First-principles data

[DFT-r2SCAN] In2TiO5 in Pnma, neutral Ti vacancy, Ti-rich: formation energy = 14.0 eV
[DFT-r2SCAN] WFe4Ir in #216: interband ε2 (3 eV) = 20, interband ε2 (5 eV) = 15
[DFT-PBEsol] HfSiO4 in #141, +3% shear strain between [110] and [001]: lowest optical phonon at the zone centre (negative if imaginary) = 135.0 cm⁻¹, mean lattice thermal conductivity at 300 K = 18.35 W/(m K), lattice thermal conductivity across the c axis at 300 K = 17.82 W/(m K), lattice thermal conductivity along the c axis at 300 K = 19.42 W/(m K), mean lattice thermal conductivity at 300 K with a single isotope of each element = 18.46 W/(m K) [experimental value: unstrained HfSiO4 (I41/amd): thermal conductivity 13.3 W/(m K) (polycrystal, 97.6% dense, 303 K, laser flash and hot disk), thermal conductivity 11 W/(m K) (polycrystal, 295 K)]
[DFT-r2SCAN] Ti2PdAgGa4 in #38: volume = 16 Å³ per atom
[DFT-r2SCAN] BaMg2InSi in #107 (remark: metallic, and in good metals electrons carry most of the heat): bulk over shear modulus = 1.29, longitudinal sound speed = 4.71 km/s, transverse sound speed = 2.91 km/s, mean sound speed = 3.21 km/s, Debye temperature = 319 K, minimum lattice thermal conductivity = 0.65 W/(m K)
[DFT-r2SCAN] Hf4AuZnC2 in P-6m2 (remark: metallic, and in good metals electrons carry most of the heat): bulk over shear modulus = 1.89, longitudinal sound speed = 4.46 km/s, transverse sound speed = 2.48 km/s, mean sound speed = 2.76 km/s, Debye temperature = 324 K, minimum lattice thermal conductivity = 0.81 W/(m K)
[r2SCAN+rVV10] CsMgGaF6 in #74: net magnetic moment = 0.0 μB per atom
[DFT-r2SCAN] LaY2Cu3 in #123: electrons per atom (filled shells, Cu 3d) = 9.7, band centre from the Fermi level (filled shells, Cu 3d) = -3.12 eV
[DFT-r2SCAN] Y2ScCu3 in P4/mmm: wavelength (dip in reflectance) = 420 nm, reflectance (dip in reflectance) = 30 %
[DFT-r2SCAN] WO3 in P3: density = 6.99 g/cm³, energy above competing phases = 23 meV/atom, cohesive energy = 6.41 eV/atom [experimental value: WO3 (P21/c): density 7.16 g/cm³, cohesive energy 2439.8 kJ/mol, or 6.3217 eV per atom (enthalpy of atomisation at 298.15 K)]
[DFT-r2SCAN] Rb6OSeF2 in #148: shear modulus = 6 GPa, Young's modulus = 15 GPa
[DFT-r2SCAN] Ti3Al/Al2O3 interface (remark: a learned potential made the glass; this method failed a lab check: effective work function on HfO₂): effective work function = 3.768 eV